Calculated properties

MgZn2P2 (P-3m1)
functional: hybrid DFT (HSE06)
calculated band gap: 1.2 eV

Cs2BaU2Se7 (I4/mmm)
functional: r2SCAN+rVV10
calculated band gap: 0.8 eV

FeNi2PdPt (P21/m)
functional: hybrid DFT (HSE06)
calculated band gap: 0.0 eV

K2Na(NH2)3 (P42/m)
functional: hybrid DFT (HSE06)
calculated band gap: 3.5 eV

Tm3PbC (Pm-3m)
functional: DFT (r2SCAN)
remark: 4f levels left out
calculated band gap: 0.0 eV

MgGa2Ge2 (P-3m1)
functional: DFT (r2SCAN)
calculated band gap: 0.0 eV

Sc4HfTiIn6 (I4/mmm), +1.5% biaxial strain in the (001) plane
functional: hybrid DFT (HSE06)
calculated band gap: 0.0 eV

m-zirconium oxide
functional: an optimally tuned hybrid with spin-orbit coupling
calculated band gap: 5.7 eV
lab value: band gap = 5.5 eV

Y2TiNi3Ge4 (P-4m2)
functional: hybrid DFT (HSE06)
calculated band gap: 0.0 eV

Rb2BaCdBi2 (Pmc21)
functional: hybrid DFT (HSE06)
calculated band gap: 0.2 eV

Nb3GaC (Cmcm)
functional: DFT (r2SCAN)
calculated band gap: 0.0 eV

FrCuInF6 (Imma)
functional: hybrid DFT (HSE06)
calculated band gap: 4.5 eV

Al5C3N (P63mc)
functional: DFT-PBEsol
calculated band gap: 0.7 eV
lab value: Al5C3N (alloy, P63/mmc): band gap = 2.2 eV

Y2ZnGe2 (C2/m)
functional: hybrid DFT (HSE06)
calculated band gap: 0.0 eV

ordered Mg0.4Zn0.6S0.4Te0.6 (R3m)
functional: r2SCANh+SOC
calculated band gap: 1.4 eV

CaNi2Ga (11-20) (P63/mmc), 10.2-Å-thick slab
functional: DFT (LDA)
calculated band gap: 0.0 eV